Calculations on triclinic Rb$_2$CuCr$_4$O$_{14}$·2H$_2$O in P$\bar{1}$, no. 2 with r2SCAN meta-GGA yield an elastic constant C$_{44}$ of 8.9 GPa, an elastic constant C$_{55}$ of 8.7 GPa, an elastic constant C$_{66}$ of 12.3 GPa, an elastic constant C$_{14}$ of 0.7 GPa, an elastic constant C$_{15}$ of 1.2 GPa and an elastic constant C$_{16}$ of 5.7 GPa.

Calculations on tetragonal zinc indium aluminum selenide ZnInAlSe$_4$ in I$\bar{4}$, no. 82 (at 600 K) with r2SCAN+rVV10 yield an upper cut-off frequency enclosing 50% of the integrated spectral thermal conductivity κ(ω) of 36 cm⁻¹ and an upper cut-off frequency enclosing 90% of the integrated spectral thermal conductivity κ(ω) of 65 cm⁻¹.

Calculations on monoclinic Y$_6$Sb$_2$PTe$_3$ in C2/m, no. 12 with r2SCAN+rVV10 yield an Y 4d electron count per atom (filled states) of 2.1, a Sb 5s electron count per atom (filled states) of 1.5, a DOS-weighted average of E − E$_F$ over occupied Sb 5s states of -9.89 eV, a Sb 5p electron count per atom (filled states) of 3.9, a DOS-weighted average of E − E$_F$ over occupied Sb 5p states of -2.95 eV and a P 3p electron count per atom (filled states) of 3.9.

Calculations on USTe in P4/nmm with SevenNet-l3i5 (machine-learned potential) yield an average volume per atom of 25.6 Å3/atom.

Calculations on the (101) surface plane of orthorhombic BaSrSn intermetallic in Pnma, no. 62 (terminated by BaSn over Ba) with r2SCAN meta-GGA yield a directionally averaged tensile surface stress of 0.1 N/m.

With r2SCAN+rVV10, we obtain for glassy Ga$_{0.38}$In$_{0.34}$Zn$_{0.28}$O$_{1.36}$ (remark: a learned potential made the glass) an isochoric specific heat capacity from harmonic phonons at 100 K of 0.198 J/g·K, an isochoric specific heat capacity from harmonic phonons at 150 K of 0.283 J/g·K, an isochoric specific heat capacity from harmonic phonons at 200 K of 0.349 J/g·K, an isochoric specific heat capacity from harmonic phonons at 250 K of 0.397 J/g·K, an isochoric specific heat capacity from harmonic phonons at 300 K of 0.433 J/g·K and an isochoric specific heat capacity from harmonic phonons at 400 K of 0.478 J/g·K.

With r2SCAN+rVV10, we obtain for fluorite-type NiSi$_2$(110) deposited on rhombohedral LiNbO$_3$(11$\bar{2}$0) (remark: this method failed a lab check: work of separation) an ideal work of separation of 1.21 J m⁻².

Calculations on Hf2AsP in P63/mmc with r2SCAN meta-GGA yield an intraband plasma frequency Ω$_p$ of 3.1 eV, a r.m.s. band velocity at the Fermi level of 0.57 ×10⁶ m/s, an ω$_{log}$ of 15 meV, a root-mean-square phonon energy ħω_2 weighted by electron–phonon coupling of 21 meV, a λ⟨ω²⟩ of 81 meV² and a phonon energy at which the cumulative electron-phonon coupling λ(ω) reaches half its total of 14 meV.

With r2SCAN meta-GGA, we obtain for β-Ga$_2$Se$_3$ in Cc, no. 9 a NLO coefficient d$_{powder}$ of 44.7 pm/V, a largest nonlinear optical coefficient d with fundamental and second harmonic polarised in the same direction of 78.2 pm/V and a Miller's delta of 0.213 pm/V.

Calculations on Os$_3$W/a-Al$_2$O$_3$ with r2SCAN meta-GGA (remark: a learned potential made the glass; this method failed a lab check: effective work function on HfO₂) yield an EWF of 4.449 eV.

Calculations on tetragonal rhodium zinc silicide Rh$_4$ZnSi$_2$ in P4/mmm, no. 123 with r2SCAN with the coupling to phonons yield a Sommerfeld constant γ from r2SCAN of 6.07 mJ/(mol K²).

Calculations on orthorhombic manganese nitride Mn$_2$N in Pbcn, no. 60 (no spin) with optB88-vdW yield a mean density of states in a window of roughly ±0.4 eV centred on E$_F$ of 1.335 states/eV per atom.

With r2SCAN+D3(BJ)-ATM, we obtain for spinel CdIn$_2$O$_4$ in Fd$\bar{3}$m, no. 227 a relative permittivity ε$_r$ (electronic contribution, averaged over directions) of 4.376, a mean long-wavelength refractive index of 2.092 and a double refraction (n$_e$ − n$_o$) of 0.000.

With r2SCAN meta-GGA, we obtain for IrCu2 in C2/m an imaginary part of the dielectric constant due to interband transitions at 3 eV of 16 and an imaginary part of the dielectric constant due to interband transitions at 5 eV of 6.5.

With r2SCAN+U, we obtain for cubic yttrium titanium oxide YTi$_3$O$_6$ in Ia$\bar{3}$, no. 206 a maximum magnetic moment on an individual atom of 0.69 μB, a J$_s$ of 0.00 T and a ferromagnetic stabilization energy relative to the lowest competing magnetic order of -25 meV per magnetic atom.

Calculations on ZrMo2O8 in C2/m with r2SCAN+D3(BJ) (remark: without LO-TO splitting) yield a maximum zone-center phonon frequency (no LO-TO splitting) of 998 cm⁻¹.

Calculations on cubic HfNi$_7$ intermetallic in Fm$\bar{3}$m, no. 225 with r2SCAN meta-GGA yield a bulk modulus of 199 GPa.

With r2SCAN+rVV10, we obtain for face-centered cubic Y (no spin) an average volume per atom of 32.7 Å3/atom. Experimentally, Y (P63/mmc) has a volume of 33.79 Å³/atom (diffraction).

With r2SCAN meta-GGA, we obtain for monoclinic Ag$_2$SiS$_3$ in Cc, no. 9 (-2% uniaxial strain along [010]) an average volume per atom of 21.1 Å3/atom.

With r2SCAN meta-GGA, we obtain for rhombohedral La$_3$Rh$_7$Sn$_2$ intermetallic in R$\bar{3}$m, no. 166 an average atomic basin volume of lanthanum from Bader analysis of 20.9 Å^3, an average atomic basin volume of rhodium from Bader analysis of 19.3 Å^3 and an average atomic basin volume of tin from Bader analysis of 17.3 Å^3.

With r2SCAN meta-GGA, we obtain for tetragonal Ca$_5$AuPb$_4$ intermetallic in P4/mmm, no. 123 a density of electronic states at ε$_F$ of 0.37 per eV per atom.

With r2SCAN+rVV10, we obtain for tetragonal Sr$_2$La$_4$As$_3$N$_2$ in I4/mmm, no. 139 a bulk modulus of 66 GPa.

With LAK, we obtain for Hf2Ni3CuGa2 in P3m1 a mean density of states in a window of roughly ±0.4 eV centred on E$_F$ of 0.408 states/eV per atom.

Calculations on a barium-site vacancy in ordered Ba$_{0.5}$Ca$_{0.5}$O in Pnma with r2SCAN with HSE06 band edges (remark: further charges may be stable) yield a 300 K emission peak width (FWHM) for capture of a CBM electron by the -1 charge state of 0.55 eV.

With r2SCAN+rVV10, we obtain for rhombohedral Ca$_2$SBr$_2$ in R$\bar{3}$m, no. 166 an in-plane (ab) electron effective mass of 0.58 m_e.

With HSE06+D3(BJ), we obtain for monoclinic As$_2$SSe$_2$ in C2/m, no. 12 (at 1 GPa) an electron band mass of 0.16 m_e.

With r2SCAN + SOC, we obtain for holes in Bi3CuS5 in C2/m (remark: The undoped crystal's own electrons and holes change the coefficient by 10 μV/K or more up to 10¹⁹ per cm³ at 300 K, up to 10²⁰ at 600 K and up to 10²⁰ at 900 K, and the second set's often at heavier doping and lower temperature too. Those values, of which some even have their sign reversed, hang on the gap, and on giving electrons and holes the same relaxation time. r2SCAN usually makes a gap too narrow. HSE06 gives these bands a gap of 0.38 eV) a maximum power factor divided by relaxation time at 300 K of 14 ×10¹⁰ W/(m K² s), a maximum power factor divided by relaxation time at 600 K of 27 ×10¹⁰ W/(m K² s) and a maximum power factor divided by relaxation time at 900 K of 29 ×10¹⁰ W/(m K² s).

With r2SCAN meta-GGA, we obtain for La4PSbAs2 in Cmmm (-0.75% biaxial strain in the (001) plane) a unit-cell parameter a of 8.791 Å, a unit-cell parameter b of 12.41 Å, a unit-cell parameter c of 4.439 Å, a ρ$_{calc}$ of 5.884 g cm⁻³, a mean nearest-neighbour (NN) spacing of 3.068 Å and a shortest center-to-vertex distance in the Sb coordination polyhedron of 3.188 Å.

With DFT (PBEsol), we obtain for monoclinic C$_4$H$_7$I$_2$NTe$_2$ in Cc, no. 9 (+1.2% uniaxial strain along [001]) a hole effective mass m$_h$* harmonically averaged over directions of 3.134 m_e.

Calculations on Ag2CuTaTe4 in P-42m with r2SCAN+rVV10 yield a ρ$_{calc}$ of 6.78 g cm⁻³, an energy relative to the most stable decomposition products of -4 meV per atom and a cohesive energy of 3.85 eV/atom.

With r2SCAN+rVV10, we obtain for (NO2)AsF6 in C2/m a density of states effective mass for electrons of 21 m_e, a conduction band effective density of states N$_c$ at 300 K of 2.5e+21 per cm³, an E$_{CB2}$ − E$_{CB1}$ of 0.02 eV, an effective mass of holes of 9.1 m_e, a hole density-of-states effective mass of 13 m_e and a valence-band effective DOS at 300 K of 1.2e+21 per cm³.

With r2SCAN with HSE06's shift, we obtain for amorphous Si64N16H15O5 at 2.135 g/cm³ (remark: a learned potential made the glass; this method failed a lab check: refractive index) a refractive index (633 nm) of 3.238.